RuBaO4 (I4_1/amd) was studied in DFT-r2SCAN, where its density equals 4.89 g/cc, its energy relative to competing phases equals 57 meV/atom and its cohesive energy (E_coh) equals 5.04 eV atom⁻¹.

Within r²SCAN+rVV10, amorphous Ta75Zr25 oxide (remark: a learned potential made the glass) is found to have a density of 7.118 g/cc, an E-modulus of 93.500 GPa, a ⟨CN_cation⟩ of 5.847, an average bond length of 2.008 Å and a formation energy per atom of -3.158 eV atom⁻¹.

Within r²SCAN+rVV10, amorphous Si32Ge9Se59 (remark: a learned potential made the glass) is found to have a density of 3.496 g/cc, an E-modulus of 18.505 GPa, a mean coordination number ⟨r⟩ of 2.800, an average bond length of 2.340 Å and a formation energy per atom of -0.301 eV atom⁻¹.

Within DFT-r2SCAN, Na3LiDy4Pd24O32 (Imm2) is found to have a density of 8.27 g/cc and an energy relative to competing phases of 1 meV/atom.

Within DFT-r2SCAN, Rb2LiGaF6 (Fm-3m) is found to have a density of 4.429 g/cc, an average distance from each atom to its closest neighbor of 2.133 Å, a lattice constant a of 8.155 Å and an average nearest-neighbor distance at the 12-coordinate Rb site of 2.886 Å. In the lab, it shows a = 8.208 Å (powder, X-ray diffraction).

Within r²SCAN+rVV10, NbInTe2 (P-6m2) is found to have a density of 6.74 g/cc.

Within DFT-r2SCAN, Ga2RuTi3Ge3 (P2_1) is found to have a density of 6.68 g/cc, an energy relative to competing phases of 118 meV/atom, a cohesive energy (E_coh) of 4.66 eV atom⁻¹ and an electronic DOS g(E_F) of 0.39 per eV per atom.

NiBiSe (P2_13) was studied in r²SCAN+rVV10, where its density equals 9.69 g/cc, its energy relative to competing phases equals -1 meV/atom, its cohesive energy (E_coh) equals 3.64 eV atom⁻¹ and its electronic DOS g(E_F) equals 0.46 per eV per atom.

MoAu2S4 (P2_1/m) was studied in r²SCAN+rVV10, where its density equals 7.01 g/cc, its energy relative to competing phases equals 88 meV/atom, its cohesive energy (E_coh) equals 4.09 eV atom⁻¹ and its electronic DOS g(E_F) equals 0.03 per eV per atom.

Ti4C3Bi (C2/m) was studied in DFT-r2SCAN, where its density equals 6.55 g/cc, its energy relative to competing phases equals 23 meV/atom, its cohesive energy (E_coh) equals 6.30 eV atom⁻¹ and its electronic DOS g(E_F) equals 0.30 per eV per atom.

TiMo2Ru (Immm) was studied in DFT-r2SCAN, where its density equals 9.383 g/cc, its average distance from each atom to its closest neighbor equals 2.661 Å, its lattice constant a equals 3.109 Å, its cell length b equals 4.320 Å, its c lattice constant equals 8.981 Å and its average nearest-neighbor distance at the 14-coordinate Mo site equals 2.875 Å.

Gd2USe5 (Pnma) was studied in DFT-r2SCAN, where its density equals 7.84 g/cc, its energy relative to competing phases equals 8 meV/atom and its cohesive energy (E_coh) equals 5.18 eV atom⁻¹.

PdBe2I6 (C2/m) was studied in optB86b-vdW, where its density equals 4.81 g/cc and its energy relative to competing phases equals 27 meV/atom.

Within r²SCAN+rVV10, a-Ti0.45Hf0.31W0.15Ta0.09O2.195 (remark: a learned potential made the glass) is found to have a density of 6.33 g/cc.

Within r²SCAN+U, Fe2TiO4 (C2/m) is found to have a density of 4.76 g/cc and an energy relative to competing phases of 11 meV/atom. Experiment gives Fe2TiO4 (ulvöspinel, Fd-3m) a density of 4.78 g/cm³ (specific gravity of mineral).

Within DFT-r2SCAN, Ni3CoMn3Mg (P4/nmm) is found to have a density of 7.11 g/cc, an energy relative to competing phases of 21 meV/atom, a cohesive energy (E_coh) of 3.99 eV atom⁻¹ and an electronic DOS g(E_F) of 0.17 per eV per atom.

ZnRh5Ca2Si2 (P4/mbm) was studied in DFT-r2SCAN, where its density equals 7.56 g/cc.

Within DFT-r2SCAN, SmGaN (P4/nmm) is found to have a density of 7.95 g/cc, an energy relative to competing phases of 85 meV/atom and an electronic DOS g(E_F) of 0.24 per eV per atom.

LaCa2Na4N2 (P-3m1) was studied in vdW-DF-cx, where its density equals 2.21 g/cc, its energy relative to competing phases equals 17 meV/atom and its electronic DOS g(E_F) equals 0.36 per eV per atom.

Within DFT-r2SCAN, Bi2Si2O7 (P21/c) is found to have a density of 6.22 g/cc, an energy relative to competing phases of 48 meV/atom and a cohesive energy (E_coh) of 5.32 eV atom⁻¹.

MgY2BaO5 (Immm) was studied in r²SCAN+rVV10, where its density equals 5.68 g/cc, its energy relative to competing phases equals 16 meV/atom and its cohesive energy (E_coh) equals 6.49 eV atom⁻¹.

Within DFT-r2SCAN, MgY2Te4 (Fd-3m) is found to have a density of 4.80 g/cc, an energy relative to competing phases of 10 meV/atom and a cohesive energy (E_coh) of 4.23 eV atom⁻¹.

Ca0.64Ti0.26La0.1 metallic glass was studied in DFT-r2SCAN (remark: a learned potential made the glass; the alloy has partly unmixed), where its density equals 2.40 g/cc.

NiVSi (Pnma) was studied in DFT-r2SCAN, where its density equals 6.25 g/cc.

Within r²SCAN+rVV10, SnCaGe6Se8 (Immm) is found to have a density of 5.50 g/cc, a cohesive energy (E_coh) of 3.67 eV atom⁻¹ and an electronic DOS g(E_F) of 0.012 per eV per atom.

Within DFT-r2SCAN, ZrLu2O5 (Cmcm) is found to have a density of 7.24 g/cc, an energy relative to competing phases of 37 meV/atom and a cohesive energy (E_coh) of 7.36 eV atom⁻¹.

Within DFT-r2SCAN, Co0.79B0.14P0.07 metallic glass (remark: a learned potential made the glass) is found to have a density of 8.261 g/cc, a mean coordination number ⟨r⟩ of 12.135, an average bond length of 2.420 Å and a formation energy per atom of -0.012 eV atom⁻¹.

NaCl-type MgSe was studied in DFT-r2SCAN, where its density equals 4.18 g/cc, its energy relative to competing phases equals 11 meV/atom and its cohesive energy (E_coh) equals 3.58 eV atom⁻¹. In experiments on MgSe (Fm-3m), the density is 4.21 g/cm³ (rock salt). In experiments on MgSe (phase not stated), the cohesive energy is 662 kJ/mol (heats of formation).

Within DFT-r2SCAN, RhMn (Pm-3m) is found to have a density of 9.36 g/cc, an energy relative to competing phases of -92 meV/atom, a cohesive energy (E_coh) of 4.74 eV atom⁻¹ and an electronic DOS g(E_F) of 0.81 per eV per atom.

Within DFT-r2SCAN, LiAlTe2 (I-42d) is found to have a density of 3.98 g/cc, an energy relative to competing phases of -57 meV/atom and a cohesive energy (E_coh) of 3.28 eV atom⁻¹.

Within rev-vdW-DF2, Pt2Se3 (R-3m) is found to have a density of 10.30 g/cc, an energy relative to competing phases of 7 meV/atom and an electronic DOS g(E_F) of 0.30 per eV per atom.

Within r²SCAN+rVV10, a-Sb0.09Se0.91 (remark: a learned potential made the glass) is found to have a density of 4.45 g/cc.